Calculated properties

r2SCAN+rVV10 run on InP finished: vibrational entropy S_vib at T = 50 K = 9.0 J/(mol K), vibrational entropy S_vib at T = 100 K = 22.8 J/(mol K), vibrational entropy S_vib at T = 200 K = 46.2 J/(mol K), vibrational entropy S_vib at T = 298 K = 63.4 J/(mol K), vibrational entropy S_vib at T = 600 K = 96.2 J/(mol K), vibrational entropy S_vib at T = 1000 K = 121.4 J/(mol K) [expt.: standard entropy 59.8 J/(mol K) (298.15 K, evaluated compilation)]
r2SCAN run on Mo2P3 (C2/m) finished: distance to the convex hull = 81 meV per atom, cohesive energy per atom = 4.82 eV per atom, Fermi-level density of states = 0.30 per eV per atom, band value of the electronic specific heat coefficient = 3.55 mJ/(mol K²), ρ = 6.09 g/cc
PBEsol+DMFT run on Ti2WB2 (P4/mbm) finished: electronic specific heat coefficient = 5.605 mJ/(mol K²)
r2SCAN run on cubic ordered In0.75Ga0.25P (P-43m) finished: vibrational entropy S_vib at T = 50 K = 7.4 J/(mol K), vibrational entropy S_vib at T = 100 K = 20.6 J/(mol K), vibrational entropy S_vib at T = 200 K = 43.6 J/(mol K), vibrational entropy S_vib at T = 298 K = 60.4 J/(mol K), vibrational entropy S_vib at T = 600 K = 93.4 J/(mol K), vibrational entropy S_vib at T = 1000 K = 118.4 J/(mol K)
a learned potential, quasi-harmonic to first order, at constant pressure, on a structure that the potential relaxed and DFT didn't run on tetragonal BaLa2ZnO5 (I4/mcm) finished: constant-pressure heat capacity at room temperature from a machine-learning potential = 197.1 J/(mol K)
r2SCAN run on tetragonal Sn (I4_1/amd) finished: distance to the convex hull = 227 meV per atom, cohesive energy per atom = 3.03 eV per atom, Fermi-level density of states = 0.57 per eV per atom, band value of the electronic specific heat coefficient = 1.34 mJ/(mol K²), ρ = 6.95 g/cc, formation energy with SOC = 0.230 eV per atom [expt.: Sn (grey, Fd-3m): formation enthalpy -0.0217 eV/atom (298 K, relative to white Sn); Sn (phase not stated): cohesive energy 301 kJ/mol (atomization enthalpy at 0 K), density 7.3 g/cm³ (293 K, higher of two allotrope values); Sn (β (white), I41/amd): Sommerfeld coefficient 1.78 mJ/(mol K²)]
r2SCAN+rVV10 run on tetragonal KOsP (P4/nmm) finished: distance to the convex hull = 1 meV per atom, cohesive energy per atom = 4.76 eV per atom, Fermi-level density of states = 0.40 per eV per atom, band value of the electronic specific heat coefficient = 2.79 mJ/(mol K²), ρ = 5.27 g/cc, formation energy with SOC = -0.389 eV per atom
PET-OMAD-S (machine-learned potential) run on orthorhombic RbAuS (Cmcm) finished: lowest zone-center optical phonon frequency (negative if imaginary) = 28.52 cm⁻¹, orientation-averaged linear thermal expansion coefficient α_L(300 K) = 29.51 ppm/K, Grüneisen coefficient at a temperature of 300 K = 0.932, C_P(T = 300 K) = 72.90 J/(mol K), entropy at 298.15 K = 142.11 J/(mol K)
PBEsol+DMFT run on orthorhombic ordered Hf0.25Zr0.5Ti0.25N (Pmm2) finished: electronic specific heat coefficient = 1.910 mJ/(mol K²)
r2SCAN run on tetragonal Ca2Zn4AlSi3 (P-4m2) finished: distance to the convex hull = 21 meV per atom, cohesive energy per atom = 3.11 eV per atom, Fermi-level density of states = 0.19 per eV per atom, band value of the electronic specific heat coefficient = 4.6 mJ/(mol K²), ρ = 4.18 g/cc
r2SCAN run on monoclinic EuThPd2 (P2_1/m) finished: distance to the convex hull = 0.0 meV per atom, cohesive energy per atom = 4.84 eV per atom, Fermi-level density of states = 0.77 per eV per atom, band value of the electronic specific heat coefficient = 7.24 mJ/(mol K²), ρ = 9.90 g/cc, formation energy with SOC = -0.777 eV per atom
r2SCAN run on orthorhombic Ni6Cu5Al (Immm) finished: distance to the convex hull = 67 meV per atom, cohesive energy per atom = 4.32 eV per atom, Fermi-level density of states = 0.62 per eV per atom, band value of the electronic specific heat coefficient = 17.5 mJ/(mol K²), ρ = 8.77 g/cc
PBEsol+DMFT run on Hf2Ti2PdCu (Cmm2), 2 + 2 superlattice finished: electronic specific heat coefficient = 8.604 mJ/(mol K²)
r2SCAN run on Li4Cu3O6 (Cm) finished: distance to the convex hull = 17 meV per atom, cohesive energy per atom = 4.07 eV per atom, Fermi-level density of states = 0.16 per eV per atom, band value of the electronic specific heat coefficient = 5.1 mJ/(mol K²), ρ = 3.96 g/cc
r2SCAN+rVV10 run on Si0.568N0.432:H glass (26 at.% H, mass density 2.024 g cm⁻³) (remark: a learned potential made the glass) finished: phonon entropy at room temperature = 1.38 k_B per atom, energy of zero-point motion = 132 meV per atom
r2SCAN run on BaSi2P2 (P42mc) finished: molar heat capacity at constant volume at 50 K = 27.0 J/(mol K), molar heat capacity at constant volume at 100 K = 57.5 J/(mol K), molar heat capacity at constant volume at 200 K = 93.0 J/(mol K), molar heat capacity at constant volume at 298 K = 107.5 J/(mol K), molar heat capacity at constant volume at 600 K = 120.0 J/(mol K), molar heat capacity at constant volume at 1000 K = 123.0 J/(mol K)
r2SCAN run on orthorhombic YRhGa (Pnma) finished: distance to the convex hull = 0.0 meV per atom, cohesive energy per atom = 5.08 eV per atom, Fermi-level density of states = 0.66 per eV per atom, band value of the electronic specific heat coefficient = 4.68 mJ/(mol K²), ρ = 7.63 g/cc
r2SCAN run on orthorhombic Sr2Ir2ZnGa (Ibam) finished: distance to the convex hull = 73 meV per atom, cohesive energy per atom = 4.11 eV per atom, Fermi-level density of states = 0.21 per eV per atom, band value of the electronic specific heat coefficient = 3.00 mJ/(mol K²), ρ = 8.59 g/cc, formation energy with SOC = -0.390 eV per atom
PBEsol+DMFT run on tetragonal Zr2MnRh (110) (P4/mmm), thickness t = 4.5 Å finished: electronic specific heat coefficient = 8.244 mJ/(mol K²)
PBEsol+DMFT run on orthorhombic CaNiIn2 (Cmcm) finished: electronic specific heat coefficient = 5.192 mJ/(mol K²)
PBEsol+DMFT run on hexagonal HfTiCSb (P-6m2), in the unit cell of HfZrCSb finished: electronic specific heat coefficient = 6.512 mJ/(mol K²)
r2SCAN+rVV10 run on BaCaNiZn (R3m) finished: distance to the convex hull = 60 meV per atom, cohesive energy per atom = 2.87 eV per atom, Fermi-level density of states = 0.60 per eV per atom, band value of the electronic specific heat coefficient = 5.64 mJ/(mol K²), ρ = 4.15 g/cc
r2SCAN run on orthorhombic SmCrS3 (Pnma) finished: molar heat capacity at constant volume at 50 K = 22.0 J/(mol K), molar heat capacity at constant volume at 100 K = 60.5 J/(mol K), molar heat capacity at constant volume at 200 K = 100.0 J/(mol K), molar heat capacity at constant volume at 298 K = 112.5 J/(mol K), molar heat capacity at constant volume at 600 K = 121.5 J/(mol K), molar heat capacity at constant volume at 1000 K = 123.5 J/(mol K)
r2SCAN run on orthorhombic MnNiP (Pnma) finished: distance to the convex hull = 0.0 meV per atom, cohesive energy per atom = 4.40 eV per atom, Fermi-level density of states = 0.42 per eV per atom, band value of the electronic specific heat coefficient = 3.00 mJ/(mol K²), ρ = 6.72 g/cc
PBEsol+DMFT run on tetragonal VAu (P4/nmm), external pressure of 8 GPa finished: electronic specific heat coefficient = 14.842 mJ/(mol K²)
r2SCAN run on cubic Fe3Zn (Pm-3m) finished: distance to the convex hull = 25 meV per atom, cohesive energy per atom = 3.85 eV per atom, Fermi-level density of states = 0.67 per eV per atom, band value of the electronic specific heat coefficient = 6.32 mJ/(mol K²), ρ = 8.00 g/cc
PBEsol+DMFT run on orthorhombic CoSeS (Pmn2_1) (remark: doubtful: the result may owe much to the strain of another method's geometry) finished: electronic specific heat coefficient = 18.633 mJ/(mol K²)
r2SCAN run on MgGaF6 (Fm-3m) finished: vibrational entropy S_vib at T = 50 K = 20.8 J/(mol K), vibrational entropy S_vib at T = 100 K = 68.0 J/(mol K), vibrational entropy S_vib at T = 200 K = 152.8 J/(mol K), vibrational entropy S_vib at T = 298 K = 216.8 J/(mol K), vibrational entropy S_vib at T = 600 K = 344.0 J/(mol K), vibrational entropy S_vib at T = 1000 K = 443.2 J/(mol K)
r2SCAN run on monoclinic Ag2Pd2RhO6 (C2/m) finished: distance to the convex hull = 97 meV per atom, cohesive energy per atom = 3.79 eV per atom, Fermi-level density of states = 0.41 per eV per atom, band value of the electronic specific heat coefficient = 10.7 mJ/(mol K²), ρ = 6.78 g/cc
PBEsol+DMFT run on hexagonal Co2Si (P6_3/mmc) finished: electronic specific heat coefficient = 10.128 mJ/(mol K²)
r2SCAN+rVV10 run on rhombohedral GaZr4Se8 (R-3m) finished: distance to the convex hull = 42 meV per atom, cohesive energy per atom = 5.15 eV per atom, Fermi-level density of states = 0.33 per eV per atom, band value of the electronic specific heat coefficient = 10.3 mJ/(mol K²), ρ = 5.31 g/cc
r2SCAN run on tetragonal La2Rh4AuAs3 (P-4m2) finished: distance to the convex hull = 80 meV per atom, cohesive energy per atom = 5.08 eV per atom, Fermi-level density of states = 0.38 per eV per atom, band value of the electronic specific heat coefficient = 8.9 mJ/(mol K²), ρ = 9.75 g/cc, formation energy with SOC = -0.915 eV per atom